First-principles data

Y3NbAl8 in R3m; DFT (r2SCAN); distance between nearest aluminum atoms 2.66 Å; nearest-neighbour Y–Al distance 3.10 Å; nearest-neighbour Nb–Al distance 3.13 Å
ZrNi2Al5 in I4/mmm, no. 139; DFT (r2SCAN); ZPE-induced relative change in equilibrium volume 0.61 % of volume; volume V at T = 300 K 14.64 A^3/atom; density ρ at T = 300 K 4.87 g/cm³; static bulk modulus 131 GPa; bulk modulus of elasticity at 0 K 128 GPa; bulk modulus of elasticity at 300 K 125 GPa
ScNi5Si2 in Immm, no. 71; DFT (r2SCAN); absorption cross section per particle volume (C_abs/V) for a small sphere immersed in water, 400 to 700 nm 19 μm²/μm³; absorption cross section per particle volume (C_abs/V) for a small sphere immersed in water, 700 to 1350 nm 4.2 μm²/μm³
Bi2ZnZrO6 in R3, no. 146, nitrogen atom occupying an oxygen lattice site, site 9b at 0.1 0.73 0.28; r2SCAN with HSE06 band edges; unpaired-electron count n_unp at a net charge of +1 0.00; unpaired-electron count n_unp at a net charge of 0 1; unpaired-electron count n_unp at a net charge of -1 0.00
calcium hydroxychloride in P63mc, no. 186; a hybrid's calculation of manganese's light (HSE06 ΔSCF on r2SCAN+U's structure, scaled to measurement); emission energy Eem of Mn²⁺ 2.033 eV
MnCoAlSi in Pmmm, no. 47; DFT (r2SCAN); absorption cross section per particle volume (C_abs/V) for a small sphere immersed in water, 400 to 700 nm 15 μm²/μm³; absorption cross section per particle volume (C_abs/V) for a small sphere immersed in water, 700 to 1350 nm 7.2 μm²/μm³
Sc3Co6P5 in Pmmn, no. 59; DFT (r2SCAN); Sc 3d projected DOS at the Fermi level (states/eV per Sc atom) 0.48; Co 3d projected DOS at the Fermi level (states/eV per Co atom) 0.69; P 3p projected DOS at the Fermi level (states/eV per P atom) 0.20
SrUHfS6 in P-31c; r2SCAN+rVV10; magnitude of the S quadrupole coupling constant 2.35 MHz; highest zero-field quadrupole resonance frequency of the S nuclei 1.24 MHz
Cs10O3Br4 in I4/mmm, no. 139; r2SCAN+rVV10; V/N 38.5 A^3/atom
FeB-type manganese monoboride; r2SCAN+rVV10; ΔHf -0.50 eV/atom; vs experiment: formation enthalpy -75.31 kJ/mol (298 K)
Ag2NiF5 in Pbam, no. 55; r2SCAN+U; average atomic basin volume of silver from Bader analysis 15.1 Å3; average atomic basin volume of nickel from Bader analysis 8.8 Å3; average atomic basin volume of fluorine from Bader analysis 11.5 Å3
HZO in Pc, no. 7, oxygen vacancy neighboring the zirconium vacancy, an ordered alloy; hybrid DFT (HSE06) (remark: the host may rearrange around v_O–v_Zr(0)); charge-state transition level (0/2−) referenced to the VBM 1.51 eV; charge-state transition level (0/2−) under the CBM 4.07 eV
La2AlFeO6 in Fm-3m, 1 + 1 superlattice; hybrid DFT (HSE06); net spin moment 0.50 μB/atom
SrLaAg2As2 in P-3m1; PET-OMat-S (machine-learned potential); ΔHf -0.79 eV/atom
Ta4TiVN6 in P-6, no. 174; MACE-MPA-0 (machine-learned potential); lowest Γ-point phonon frequency excluding acoustic modes (imaginary reported as negative) 72.44 cm-1
rutile GeO2 in P42/mnm, -1% uniaxial strain along [001]; G0W0+BSE; 589 nm refractive index with excitonic contributions included 1.923; vs experiment: unstrained GeO2 (tetragonal, rutile, P42/mnm): refractive index 2.05
Sr4Bi2O in P21/m, no. 11; r2SCAN + SOC (remark: The undoped crystal's own electrons and holes change the coefficient by 10 μV/K or more up to 10¹⁹ per cm³ at 600 K and up to 10²⁰ at 900 K, and the second set's often at heavier doping and lower temperature too. Those values, of which some even have their sign reversed, hang on the gap, and on giving electrons and holes the same relaxation time. r2SCAN usually makes a gap too narrow. HSE06 gives these bands a gap of 0.14 eV); 300 K thermoelectric power (TEP) without doping -166 uV/K; 600 K thermoelectric power (TEP) without doping -118 uV/K; 900 K thermoelectric power (TEP) without doping -101 uV/K
WNi9Ga2 in P4/mmm; DFT (r2SCAN); spectral extent of optical hyperbolicity 0.00 eV; interband ε2 averaged over 800–2500 nm 62
AgScTe2 in P-3m1, no. 164; r2SCAN+rVV10; me* in the ab plane 0.47 m_e; conduction-band effective mass along c 0.89 m_e
NaBeMnSe3 in Cmcm, no. 63; DFT (r2SCAN); ΔHf -0.95 eV/atom
CaMnCoSi2 in I-4m2, no. 119; DFT (r2SCAN); magnitude of the Mn quadrupole coupling constant 6.92 MHz; highest zero-field quadrupole resonance frequency of the Mn nuclei 2.08 MHz; principal component of the electric field gradient at the cobalt site -1.99 ×10²¹ V/m²; Co-site field-gradient asymmetry parameter 0.00; magnitude of the Co quadrupole coupling constant 20.2 MHz; highest zero-field quadrupole resonance frequency of the Co nuclei 4.33 MHz
Ti4PN2S in P-6m2, no. 187; DFT (r2SCAN); spectral extent of optical hyperbolicity 0.00 eV; interband ε2 averaged over 800–2500 nm 34
Ga5Al2P3Sb4 in R3m, no. 160; DFT (r2SCAN); V/N 25.1 A^3/atom
Mg3Rh2PtIn3 in P-62m, no. 189; DFT (r2SCAN); shear modulus μ 41.2 GPa; elastic modulus (E) 109 GPa; ν 0.33; density ρ 8.54 g/cm³; bulk modulus (K) 102 GPa; universal anisotropy index (5G_V/GR + KV/KR − 6) 0.30